{"compound": "tetragonal Zr3Pt5", "space_group": "P4/mmm, No. 123", "method": "DFT-r2SCAN", "CIE L*": 70, "CIELAB a* (+ red, − green)": 0.00, "b* value": -3, "CIE 1976 a,b chroma": 3}
{"compound": "tetragonal Fe3Pt4Cu", "space_group": "P4/mmm, No. 123", "method": "PBEsol+DMFT", "largest paramagnetic-state d-shell local moment at long times [Bohr magnetons]": 2.588, "largest instantaneous d-electron local moment [Bohr magnetons]": 2.821}
{"compound": "orthorhombic NaCdZn2F7", "space_group": "Imma, No. 74", "method": "DFT-r2SCAN", "hole effective mass along b [m_0]": 1.1, "mh* along c [m_0]": 4.8, "effective mass of holes in the a direction [m_0]": 7.3}
{"compound": "orthorhombic Cr2Pd2AgAu3", "space_group": "Fmmm, No. 69", "method": "BEEF-vdW", "mean atomic volume [Å3/atom]": 17}
{"compound": "rhombohedral RbCuF6", "space_group": "R-3, No. 148", "system": "on the lattice of RbAuF6", "method": "evGW0@r2SCAN", "calculated band gap Eg [eV]": 5.1}
{"compound": "Nb3Sb(PO4)6", "space_group": "Pc", "method": "DFT-r2SCAN", "E above hull [meV atom⁻¹]": 0.0, "cohesive energy [eV atom⁻¹]": 5.72, "volumetric mass density [g/cm3]": 3.38, "formation energy with SOC [eV atom⁻¹]": -2.478}
{"compound": "Ag2InGaTe2Se2", "space_group": "C2", "method": "r2SCAN+rVV10 shifted to the HSE06 gap", "RI (long-wavelength limit)": 2.88, "ε∞": 8.27, "n(589 nm)": 3.23, "long-wavelength Δn": 0.022, "Δn at 589 nm": 0.064, "energy at which direct absorption first reaches 1 per micrometre [eV]": 1.21}
{"compound": "trigonal MgBe2P2", "space_group": "P-3m1, No. 164", "method": "DFT-r2SCAN", "ε∞": 8.63, "ionic dielectric constant": 7.81, "RI": 2.94, "birefringence": 0.024, "optical reflectivity at photon energies below Eg": 0.242, "electronic polarizability volume [Å³ per formula unit]": 12.2}
{"compound": "Ti4Mn2Zn3C3", "space_group": "C2/c", "method": "DFT-r2SCAN", "ρ × λ (worst axis) [×10⁻¹⁶ Ω m²]": 63.8, "spin polarisation of the current [%]": -24}
{"compound": "In2BiSb", "space_group": "P-4m2", "method": "r2SCAN+rVV10", "bulk elastic modulus [GPa]": 42}
{"compound": "WC-type MoP(10-11) on hexagonal Ru(10-11), fit 3", "method": "r2SCAN+rVV10", "ideal work of separation [J/m^2]": 4.90, "shortest nearest-neighbor distance across the interface [angstrom]": 2.36, "ΔΦ (MoP relative to Ru) [eV]": -0.799}
{"compound": "Rb2VBr6", "space_group": "Immm", "method": "r2SCAN+U+rVV10 shifted to the HSE06 gap", "calculated optical absorption onset relative to Eg [eV]": 0.33, "energy at which direct absorption first reaches 10 per micrometre [eV]": 2.05, "direct absorption coefficient at 589 nm [per μm]": 21, "η_max of an ideal 0.5 μm thick solar cell (direct transitions only) [%]": 22.9}
{"compound": "monoclinic CsRb2GaOS2", "space_group": "P21/c, No. 14", "system": "temperature: 300", "method": "Boltzmann equation in the hybrid HSE06", "average lattice thermal conductivity at 300 K (HSE06) [W/m-K]": 0.37, "lattice thermal conductivity along the least conductive direction at 300 K (BTE, HSE06) [W/m-K]": 0.33, "HSE06 Boltzmann-transport lattice thermal conductivity anisotropy (highest/lowest direction) at 300 K": 1.21, "average phonon linewidth-to-frequency ratio at 300 K from the Boltzmann transport equation with HSE06 [%]": 7.49, "κC/(κP + κC) at 300 K (phonon BTE, HSE06) [%]": 49.74}
{"compound": "Rh2O3(II)-type Fe2O3", "space_group": "Pbcn", "system": "(101) surface, ending in O over Fe, from the bulk band edges", "method": "DFT-HSE06", "valence band maximum below the vacuum level [eV]": 7.2, "lab value": "Fe2O3 (hematite (alpha, corundum type), R-3c): surface ionisation energy 6.6 eV (film, photoelectron spectroscopy)"}
{"compound": "monoclinic Sr2Bi2O2S3", "space_group": "C2/m, No. 12", "system": "V_O", "method": "r2SCAN with HSE06 band edges", "zero-phonon line energy E_ZPL for capture of a hole by the defect with charge +1 [eV]": 1.08, "Franck-Condon shift dFC for capture of a hole by a center of charge +1 [eV]": 1.17, "average phonon energy for hole capture in charge state +1 [meV]": 13, "lower limit of the Huang-Rhys parameter for hole capture at q = +1": 88.3, "classical activation barrier to radiationless hole capture at a centre of charge +1 [eV]": 0.00}
{"compound": "cubic ZrNiRuIn", "space_group": "F-43m, No. 216", "method": "DFT-r2SCAN", "reflectance at 450 nm [%]": 46, "reflectance at 550 nm [%]": 51, "reflectance at 633 nm [%]": 47, "reflectance at 650 nm [%]": 47}
{"compound": "cubic Mg4Pt3AuSb4", "space_group": "P-43m, No. 215", "method": "DFT (LDA)", "mean atomic volume [Å3/atom]": 20}
{"compound": "tetragonal CrRu4Al3", "space_group": "I4/mmm, No. 139", "method": "DFT-r2SCAN", "reflectance at 450 nm [%]": 60, "reflectance at 550 nm [%]": 61, "reflectance at 633 nm [%]": 63, "reflectance at 650 nm [%]": 63}
{"compound": "trigonal Ni2IrZn3", "space_group": "P-3m1, No. 164", "method": "DFT-r2SCAN", "DOS at EF with SOC [per eV per atom]": 0.22, "SOC-corrected cohesive energy [eV atom⁻¹]": 3.56}
{"compound": "monoclinic Ag23InS8Br8", "space_group": "C2, No. 5", "system": "(100) face", "method": "DFT-r2SCAN", "surface energy γ [J/m^2]": 0.2}
{"compound": "triclinic Ag2InAsS4", "space_group": "P1, No. 1", "method": "DFT-r2SCAN", "remark": "signs depend on the cell's orientation", "second-harmonic generation coefficient d11 [pm/V]": -126, "second-harmonic generation coefficient d23 [pm/V]": -109, "second-harmonic generation coefficient d14 [pm/V]": 57.5, "second-harmonic generation coefficient d13 [pm/V]": -56.6, "second-harmonic generation coefficient d22 [pm/V]": 49.0, "second-harmonic generation coefficient d31 [pm/V]": -46.5}
{"compound": "rhombohedral KNaPb2Cl6", "space_group": "R3, No. 146", "method": "r2SCAN+rVV10 shifted to the HSE06 gap", "real part of the refractive index at 589 nm with the electric field perpendicular to c": 1.93, "index of refraction for c-polarized light (589 nm)": 1.91}
{"compound": "Sc4In3Ga", "space_group": "P4/mmm", "method": "DFT-r2SCAN", "free-carrier plasma energy without interband screening [eV]": 3.64, "lowest principal unscreened plasma frequency [eV]": 3.21, "energy of the lowest plasmon mode [eV]": 13.27, "solar absorptivity of the opaque material [%]": 47, "visible light transmittance of a 10 nm film [%]": 25, "spectral width of the indefinite-permittivity range [eV]": 0.00}
{"compound": "tetragonal PbMoO4", "space_group": "I41/a, No. 88", "system": "at 16 GPa", "method": "DFT-HSE06", "average electron effective mass [m_0]": 0.88}
{"compound": "cubic RbCoF3", "space_group": "Pm-3m, No. 221", "method": "revPBE+D3", "lattice constant a [angstrom]": 4.185, "lab value": "a = 4.141 Å (cubic perovskite, 298 K)"}
{"compound": "monoclinic Cd2TcBr8", "space_group": "C2/m, No. 12", "method": "DFT-HSE06", "calculated band gap Eg [eV]": 2.4}
{"compound": "hexagonal Hf2InN", "space_group": "P63/mmc, No. 194", "method": "DFT-r2SCAN", "remark": "without scattering by electrons; metallic, and in good metals electrons carry most of the heat; the lattice part leaves out scattering by electrons, so may be too high", "electronic thermal conductivity κe at 300 K estimated using the Wiedemann-Franz law [W/m-K]": 31.00, "κL along a at 300 K (BTE, r2SCAN) [W/m-K]": 21.70, "κL along b at 300 K (r2SCAN, phonon BTE) [W/m-K]": 21.70, "c-axis κ_lat at 300 K from first-principles Boltzmann transport (r²SCAN) [W/m-K]": 11.40, "lattice contribution to the thermal conductivity at 300 K (directional average, single isotope per element, r2SCAN + BTE) [W/m-K]": 19.33, "r2SCAN-BTE phonon thermal conductivity at 300 K, maximised over all directions [W/m-K]": 21.70}
{"compound": "tetragonal Rb2LaReN4", "space_group": "I-4, No. 82", "method": "DFT-r2SCAN", "mn* parallel to the (001) plane [m_0]": 0.60, "effective electron mass in the c direction [m_0]": 1.1}
{"compound": "Pd4CuSn", "space_group": "C2/m", "method": "DFT-PBEsol", "electronic density of states near the Fermi level (within about 0.2 eV) [states/eV per atom]": 0.426}
{"compound": "orthorhombic Cs2PtCl2Br2", "space_group": "Pmm2, No. 25", "system": "-3% biaxial strain in the (001) plane", "method": "DFT-HSE06", "mean atomic volume [Å3/atom]": 39}
{"compound": "tetragonal Sr2CaPd3Bi4", "space_group": "P-4m2, No. 115", "method": "r2SCAN+rVV10", "CIE L*": 66, "CIELAB a* (+ red, − green)": 2, "b* value": -3, "CIE 1976 a,b chroma": 4}
{"compound": "Na2MnGeO4", "space_group": "Pc", "method": "r2SCAN+U and HSE06", "square of the largest thickness-shear coupling factor k [%]": 22.5, "maximum effective transverse piezoelectric coefficient e31,f [C/m2]": 0.99, "maximum harvesting FOM (e31,f)²/(ε_0ε_r) [GPa]": 15.3}